| Crystal | Space group | Functional | Remark | Formation energy [eV per atom] | experiment |
|---|---|---|---|---|---|
| Ag2Au8Zn3 | Cmmm | r2SCAN meta-GGA | - | -0.06 | - |
| Sr2GaSiP | P21/m | r2SCAN+rVV10 | - | -0.78 | - |
| monoclinic LaMnO3 | C2/c | r2SCAN+U | - | -3.01 | LaMnO3 (Pnma): formation enthalpy -1425 kJ/mol (298.15 K, experimental standard enthalpy) |
| Cs2BeGeTe4 | Fddd | r2SCAN+rVV10 | - | -0.69 | - |
| Hf2V3Pt | R-3m | revTPSS | doubtful: it includes the strain energy of another functional's geometry | -0.45 | - |
| tetragonal Co2NiAg | I4/mmm | PET-OMat-S (machine-learned potential) | - | 0.32 | - |
| triclinic AgCuCd2F8 | P-1 | r2SCAN+U | - | -2.04 | - |
| orthorhombic HfScTa2Ga2 | Imma | SG4 | - | -0.38 | - |
| cubic Mo | Im-3m | r2SCAN meta-GGA | - | 0.00 | - |
| rhombohedral GaVO2 | R-3m | r2SCAN meta-GGA | - | -1.98 | - |
| monoclinic BaPt2Bi2 | P21/m | r2SCAN+rVV10 | - | -0.69 | - |
| cubic HfPtSn | F-43m | RPBE | - | -0.94 | - |
| monoclinic Cu2AuZnAl | P21/m | r2SCAN meta-GGA | - | -0.15 | - |
| orthorhombic CsRb2InAs2 | Ibam | r2SCAN+rVV10 | - | -0.58 | - |
| orthorhombic SrO2 | Immm | r2SCAN meta-GGA | - | -2.08 | SrO2 (I4/mmm): formation enthalpy -153.6 kcal/mol (298 K) |
| Na3SbS4 | I-43m | r2SCAN meta-GGA | - | -0.95 | - |